First-principles data

Crystal	Symmetry	System	Functional	Remark	Formation energy [eV per atom]	measured
Ca3AuSn3	#44	-	r2SCAN meta-GGA	-	-0.69	-
Bi5As4Te	Immm	-	DFT (PBEsol)	-	-0.01	-
Sn2TaNbO7	Cm	-	SOGGA11	doubtful: it includes the strain energy of another functional's geometry	-1.79	-
Sc2RuN	#107	-	r2SCAN meta-GGA	-	-1.28	-
Cu2La2Sb2N	#139	-	HSE06 hybrid DFT	-	-0.62	-
La6RuIr2Pd	#146	-	r2SCAN meta-GGA	-	-0.60	-
Pb2EuAtF5	#129	-	r2SCAN meta-GGA	-	-2.72	-
arsenopyrite-type RuSbS	-	-	r2SCAN meta-GGA	-	-0.54	-
TaNbV2Cr2	#44	SL with (m, n) = (1, 1)	r2SCAN meta-GGA	-	-0.05	-
ZrHf2Se6	#162	-	rev-vdW-DF2	-	-1.35	-
CdZnGe2As4	#82	-	HSE06 hybrid DFT	-	-0.17	-
Au5Al2Sn2	#2	-	r2SCAN meta-GGA	-	-0.18	-
W3Ge4Si2	#21	-	AM05	-	-0.10	-
SnPb5SeTe5	#8	-	DFT (PBEsol)	-	-0.38	-
SrCa2Rh	Pnma	-	r2SCAN meta-GGA	-	-0.25	-
CrGeO2	#166	-	BEEF-vdW	doubtful: it includes the strain energy of another functional's geometry	-1.48	-
Zr2CuGe4	Cmcm	-	r2SCAN meta-GGA	-	-0.56	-
Na3Nd2AcTe6	C2/m	-	r2SCAN+rVV10	-	-1.60	-
MgZnSSe	#123	-	DFT (PBEsol)	-	-0.92	-
In2GaAl3Sb6	#156	-	SOGGA	-	-0.01	-
Tl2NpI2Cl4	#139	-	r2SCAN+U	-	-1.46	-
Pb7Bi4Se13	#12	-	vdW-DF3-opt2	-	-0.47	-
MgMoN2	P63mc	-	HSE06 hybrid DFT	-	-0.58	-
Zr2Co	#140	-	r2SCAN meta-GGA	-	-0.18	formation enthalpy -79.3 kJ/mol (by direct synthesis calorimetry)